1. Sc3PdZn3Ge2 in P-62m, hexagonal: r²SCAN magnitude of the Pd quadrupole coupling constant 15.0 MHz, highest ν_NQR(Pd) 4.49 MHz, EFG Vzz (Zn) -3.73 ×10²¹ V/m², EFG asymmetry parameter η at the Zn site 0.64, magnitude of the Zn quadrupole coupling constant 11.0 MHz, highest ν_NQR(Zn) 3.09 MHz
2. GeSb2Se2Te2 in R-3m, rhombohedral: MACE-MPA-0 (machine-learned potential) V/N 27.4 Å³ per atom
3. TlNbF6 in R-3: r²SCAN average electron effective mass 12.00 m₀
4. CuPdPuO6 in P-1: r²SCAN+U E_VBM − E_VBM(opposite spin) 0.36 eV, E_CBM(opposite spin) − E_CBM 0.35 eV
5. CaB2S4 in Cccm, orthorhombic: vdW-DF-cx calculated band gap 2.21 eV
6. RbMnPuO6 in P312, trigonal: r²SCAN saturation magnetization 0.32 T
7. Sc3HfO in Cm: PBEsol transverse sound velocity vt of the polycrystalline aggregate 2.995 km/s, θD^el 376.5 K
8. Hf2PtS2Se4 in Cm, monoclinic: GW (G0W0 from PBEsol) calculated band gap 1.47 eV
9. Ge1.111Si1.889N4 in P63/m, hexagonal, random-alloy phase: r²SCAN E_mix 7.5 meV atom⁻¹, Ω (regular solution model) 0.075 eV per shared site, density 4.07 g/cm^3, volume in excess of the Vegard's law prediction -0.1 %
10. monoclinic hafnium oxide in P21/c, monoclinic, nearest-neighbor Sc_Hf–La_Hf pair: r²SCAN pair binding energy for La_Hf (q = -1) + Sc_Hf (q = -1) -> (La_Hf-Sc_Hf) (q = -2) (energy released on pairing) -0.11 eV
11. MnHgBr2 in C2/m, on the lattice of MnHgCl2: PBEsol+DMFT largest persistent d-electron local moment in the paramagnet 4.831 Bohr magnetons, largest instantaneous d-shell moment m_inst 4.848 Bohr magnetons
12. CaPdGa2Ge in I4mm, tetragonal: r²SCAN G 33.9 GPa, E-modulus 89.2 GPa, Poisson's ratio σ 0.32, density 6.24 g/cm^3, bulk modulus 78.1 GPa, elastic anisotropy index Aᵁ 0.27
13. L21 FeCo2Ge, (110)-plane biaxial strain: -2%: SOGGA net magnetic moment μ 1.32 μB per atom; vs experiment: unstrained FeCo2Ge (Fm-3m): saturation moment per atom 1.525 μB (polycrystal, magnetometry)
14. Ba2In2Bi5 in P4/mmm, tetragonal: r²SCAN+rVV10 L* value 83, CIE 1976 a* coordinate 1, colour coordinate b* 1, CIELAB chroma C* 2
15. FrCeCdSe3 in Cmcm, orthorhombic: r²SCAN+rVV10 calculated band gap 1.09 eV
16. CuAu in Pm-3m, cubic: r²SCAN Drude plasma frequency 9.09 eV, √⟨v_F²⟩ 12.9 ×10⁵ m/s, ρ0λ product 7.71 ×10⁻¹⁶ Ω m²
17. Nb6RhIn in Pm-3, cubic: r²SCAN V/N 17.8 Å³ per atom
18. Sr3In4Ga2 in C2/m, monoclinic: r²SCAN absorption cross section per unit volume of a small sphere in water from 400 to 700 nm 14 μm²/μm³, absorption cross section per unit volume of a small sphere in water from 700 to 1350 nm 4.4 μm²/μm³
19. Cu3AsS4 in P-43m, cubic, under uniaxial strain of -2% in the [110] direction: r²SCAN min. optical phonon freq. at Γ (imag. as negative) 76.76 cm^-1
20. Cs3Mn2Cl7 in I4/mmm: HSE06 calculated smallest direct band-gap energy Eg,dir 5.58 eV
21. Si3BC3P in R3m, rhombohedral: r²SCAN+rVV10 calculated smallest direct band-gap energy Eg,dir 2.52 eV
22. TlPrCdSe3 in Cmcm: HSE06 net magnetic moment μ 0.33 μB per atom
23. LaPd6Ga4 in P-6m2, hexagonal: r²SCAN Ga 4s electron count per atom (filled states) 1.2, centroid of the occupied Ga 4s PDOS (EF = 0) -6.76 eV, Ga 4p electron count per atom (filled states) 2.1, centroid of the occupied Ga 4p PDOS (EF = 0) -3.47 eV
24. lonsdaleite-type tin: r²SCAN EFG Vzz (Sn) 0.92 ×10²¹ V/m², EFG asymmetry parameter η at the Sn site 0.00
25. Ta6O13(TeO3)2 in P63/m, hexagonal, H_i center: r²SCAN+rVV10 with HSE06 band edges (remark: further charges may be stable) (-/+) defect level above the top of the valence band 3.55 eV, (-/+) defect level below the bottom of the conduction band 0.78 eV
26. NbCo4Ag in F-43m, cubic: r²SCAN reflection dip wavelength λ_dip 500 nm, dip reflectivity R_dip 52 %
27. LiTi2Cl6 in C2/m, monoclinic: r²SCAN+U+rVV10 V/N 21.7 Å³ per atom
28. MgZn2S3 in Imm2, orthorhombic, V_Zn center, optimal growth conditions for forming the defect: r²SCAN with HSE06 band edges (remark: further charges may be stable) charge-state +4 formation energy (EF at the VB maximum) 1.70 eV, charge-state +3 formation energy (EF at the VB maximum) 1.31 eV, charge-state +2 formation energy (EF at the VB maximum) 1.29 eV, charge-state 0 formation energy (EF at the VB maximum) 2.86 eV, charge-state -1 formation energy (EF at the VB maximum) 3.65 eV, charge-state -2 formation energy (EF at the VB maximum) 5.31 eV
29. RbVBr6 in C2/m: r²SCAN formation energy from the elements -1.19 eV atom⁻¹
30. Na4Mn3TiS8 in R-3m, rhombohedral: r²SCAN net magnetic moment μ 0.24 μB per atom
31. Ni2PdPt in P4/mmm, tetragonal: r²SCAN formation energy from the elements -0.05 eV atom⁻¹
32. CaGe on a Ge(100) substrate: r²SCAN specific interface energy γi 0.631 J/m²